r2SCAN meta-GGA predicts that sodium calcium niobium fluoride (Na2CaNbF8) (I-4m2, no. 119) has an enthalpy of formation of -3.4 eV/atom.

r2SCAN meta-GGA gives intermetallic La5Fe2 (C2/c, no. 15) an enthalpy of formation of 0.2 eV/atom.

HSE06 hybrid DFT gives intermetallic CoAlSn (I4mm, no. 107) (remark: doubtful: it includes the strain energy of another functional's geometry) an enthalpy of formation of 0.2 eV/atom.

r2SCAN meta-GGA predicts that VCrCo6 (P-6m2) has an enthalpy of formation of 0.1 eV/atom.

r2SCAN+rVV10 predicts that Cu2HgSnTeS3 (Cm) has an enthalpy of formation of -0.3 eV/atom.

HSE06 hybrid DFT gives F3H6O3V (R3m, no. 160) (remark: doubtful: it includes the strain energy of another functional's geometry) an enthalpy of formation of -1.8 eV/atom.

r2SCAN meta-GGA predicts that intermetallic Ca3PtAg2 (Cmmm, no. 65) has an enthalpy of formation of -0.5 eV/atom.

r2SCAN+D3(BJ) gives BiAlO2S (P4mm) an enthalpy of formation of -1.9 eV/atom.

r2SCAN meta-GGA predicts that barium germanide (BaGe3) (P6_3/mmc, no. 194) has an enthalpy of formation of -0.4 eV/atom.

BLYP predicts that intermetallic HfTiAg4Al2 (P-6m2, no. 187) (remark: doubtful: it includes the strain energy of another functional's geometry) has an enthalpy of formation of 0.0 eV/atom.

PET-OMat (a learned potential that was trained on PBE), at its own relaxed structure and not DFT's predicts that Sm2O3 (C2/m) has an enthalpy of formation of -3.4 eV/atom. Experimentally, it has a formation enthalpy of -1823 kJ/mol, or -3.779 eV/atom (powder, 298.15 K, assessed combustion and solution calorimetry).

r2SCAN meta-GGA predicts that intermetallic VRh5In4 (P4/mmm, no. 123) has an enthalpy of formation of -0.5 eV/atom.